Compound, Space group, System, Method, Remark, Result, experiment
cerium iron carbide Ce2Fe17C3, "R-3m, no. 166", -, r2SCAN meta-GGA, -, μ0M 1.72 T; spin polarisation at the Fermi level -4 %, -
Li2Si(CN2)3, "R-3c, no. 167", -, r2SCANh, -, calculated energy band gap 4.58 eV, -
niobium disulphide, -, "sulfur-site selenium in a sheet, on 1 of 24 sublattice sites", GAM, -, density of electronic states g(E) within roughly 0.4 eV on either side of the Fermi level 0.321 states/eV per atom, -
barium zirconium titanium oxide Ba4Zr3TiO12, "P4/mmm, no. 123", -, r2SCAN meta-GGA, -, shear modulus 104 GPa; tensile modulus 258 GPa; Poisson's ratio 0.24; density 6.14 g/cc; incompressibility K 166 GPa; universal anisotropy index A^U 0.03, -
AlAs1−xSbx (x = 0.75)/In0.8125Al0.1875As0.875Sb0.125 interface (substrate: GaSb(110)), -, -, HSE06 with spin–orbit coupling, -, conduction band step from AlAs0.25Sb0.75 to In0.8125Al0.1875As0.875Sb0.125 -1.114 eV; valence band step from In0.8125Al0.1875As0.875Sb0.125 to AlAs0.25Sb0.75 0.072 eV; calculated bandgap of AlAs0.25Sb0.75 1.462 eV; calculated bandgap of In0.8125Al0.1875As0.875Sb0.125 0.420 eV, -
Ag-Cu-Zn compound AgCu2Zn4, "I4/mmm, no. 139", -, vdW-DF2, -, density of electronic states g(E) within roughly 0.2 eV on either side of the Fermi level 0.256 states/eV per atom, -
Rh5Fe, P4/mmm, -, r2SCAN meta-GGA, not the ground state, density of electronic states g(E) within roughly 0.2 eV on either side of the Fermi level 1.158 states/eV per atom; spin polarisation near the Fermi level -1.91 %; largest on-site spin moment 3.343 μ_B, -
potassium barium technetium oxide K3Ba2TcO6, "C2/m, no. 12", -, r2SCAN meta-GGA, -, magnetic moment per atom 0.00 μ_B/atom, -
sodium tin arsenide NaSn2As2, "R-3m, no. 166", -, revTPSS, doubtful: it includes the strain energy of another functional's geometry, ΔEf -0.31 eV atom⁻¹, -
titanium cobalt telluride Ti6CoTe2, "P-62m, no. 189", -, r2SCAN meta-GGA, -, interband part of Im ε(ω) at a photon energy of 0.5 eV 33; interband part of Im ε(ω) at a photon energy of 0.75 eV 52; interband part of Im ε(ω) at a photon energy of 1 eV 44; interband part of Im ε(ω) at a photon energy of 1.25 eV 35; interband part of Im ε(ω) at a photon energy of 1.5 eV 27; interband part of Im ε(ω) at a photon energy of 2 eV 20, -
KRuHCl6, "P-1, no. 2", -, r2SCAN+rVV10, -, electron band mass 6.20 m0, -
LaCu4, I-4m2, -, r2SCAN meta-GGA, -, mean atomic volume 16.6 Å³/atom, volume 16.92 Å³/atom (diffraction)
Gd-Tl compound Gd2Tl, "P63/mmc, no. 194", -, r2SCAN meta-GGA, -, dNN(Gd–Tl) 3.15 Å; NN Gd–Gd separation 3.38 Å, -
β-indium monoselenide, -, temperature: 600 K, r2SCAN+rVV10, -, phonon frequency below which 50% of the heat is carried 38 cm⁻¹; phonon frequency below which 90% of the heat is carried 73 cm⁻¹, -
La2PdO5, I4/m, -, r2SCAN meta-GGA, -, mean La Bader volume 18.2 Å^3; mean Pd Bader volume 13.8 Å^3; mean O Bader volume 14.1 Å^3, -
Mg-Rh-Zn compound Mg2RhZn6, "P-3m1, no. 164", -, r2SCAN meta-GGA, -, average QTAIM charge of Mg 1.58 e; average QTAIM charge of Rh -1.78 e; average QTAIM charge of Zn -0.23 e, -
hafnium niobium phosphide Hf2Nb3P2, "C2/m, no. 12", -, r2SCAN meta-GGA, -, elastic constant C11 257 GPa; elastic constant C12 121 GPa; elastic constant C13 139 GPa; elastic constant C22 290 GPa; elastic constant C23 138 GPa; elastic constant C33 264 GPa, -
Na2YBiTe4, P2/m, -, DFT-LDA, doubtful: it includes the strain energy of another functional's geometry, ΔEf -0.90 eV atom⁻¹, -
Cu-Au-Al compound Cu4Au3Al2, "P-1, no. 2", -, r2SCAN meta-GGA, -, bulk modulus 151 GPa, -
copper tantalum oxide CuTaO3, "C2/m, no. 12", (110) face, r2SCAN+U, -, surface ionization energy 5.53 eV, -
Sr2MgSb2, Cmc21, holes, HSE06 with spin–orbit coupling, -, maximum PF/τ at room temperature 5.2 ×10¹⁰ W/(m K² s); maximum PF/τ at 600 K 14 ×10¹⁰ W/(m K² s); maximum PF/τ at 900 K 22 ×10¹⁰ W/(m K² s), -
Na2BaTa2O7, I4/mmm, -, r2SCAN meta-GGA, -, in-plane (ab) electron effective mass 0.32 m0, -
C7H3BaNO4, "C2/c, no. 15", -, HSE06 hybrid DFT, -, calculated energy band gap 4.46 eV, -
"amorphous Fe-B-Hf alloy (20 at.% B and 19 at.% Hf, balance Fe)", -, -, r2SCAN meta-GGA, a learned potential made the glass, density 9.500 g/cc; per-atom formation energy -0.060 eV atom⁻¹, -
Cu-Au-Zn compound CuAu4Zn5, "P4/mmm, no. 123", -, r2SCAN meta-GGA, -, bulk modulus 135 GPa, -
SnNb2O6, C2/c, "N on O's site, site 8f at 0.22 0.06 0.35", r2SCAN with HSE06 band edges, further charges may be stable, trap level Et − Ev (−1/0) 0.44 eV, -
cadmium zinc sulfide CdZnS2, "I-42d, no. 122", conduction-band electrons, r2SCAN with spin–orbit coupling, -, Seebeck coefficient at 600 K and a carrier concentration of 1e+18 cm⁻³ -364 μV K⁻¹; Seebeck coefficient at 600 K and a carrier concentration of 1e+19 cm⁻³ -179 μV K⁻¹; Seebeck coefficient at 600 K and a carrier concentration of 1e+20 cm⁻³ -57 μV K⁻¹, -
SrBi2B4O10, "P-1, no. 2", conduction-band electrons, HSE06 with spin–orbit coupling, "The electrons are so heavy that they may hop rather than move in bands, which the calculation assumes", Seebeck coefficient at 900 K and a carrier concentration of 1e+18 cm⁻³ -748 μV K⁻¹; Seebeck coefficient at 900 K and a carrier concentration of 1e+19 cm⁻³ -549 μV K⁻¹; Seebeck coefficient at 900 K and a carrier concentration of 1e+20 cm⁻³ -350 μV K⁻¹; Seebeck coefficient at 900 K and a carrier concentration of 1e+21 cm⁻³ -148 μV K⁻¹, -
yttrium plutonium fluoride YPu2F8, "C2/m, no. 12", -, r2SCAN+U, -, N_4d(EF) of Y in states/(eV·Y atom) 0.017; N_6d(EF) of Pu in states/(eV·Pu atom) 0.033; N_5f(EF) of Pu in states/(eV·Pu atom) 3.38; N_2p(EF) of F in states/(eV·F atom) 0.015, -
scandium indium aluminum nitride ScInAlN3, "P3m1, no. 156", -, HSE06 hybrid DFT, -, mean atomic volume 10.7 Å³/atom, -
Zn2Si2SbAs3, "C2, no. 5", -, r2SCAN meta-GGA, -, mean atomic volume 22.9 Å³/atom, -
FeSi4As4, "P1, no. 1", -, r2SCAN meta-GGA, -, Fe 3d electron count per atom (filled states) 7.1; VBM-referenced center of mass of the occupied Fe 3d partial DOS -1.13 eV; Si 3p electron count per atom (filled states) 2.5; As 4s electron count per atom (filled states) 1.6; VBM-referenced center of mass of the occupied As 4s partial DOS -11.07 eV; As 4p electron count per atom (filled states) 3.5, -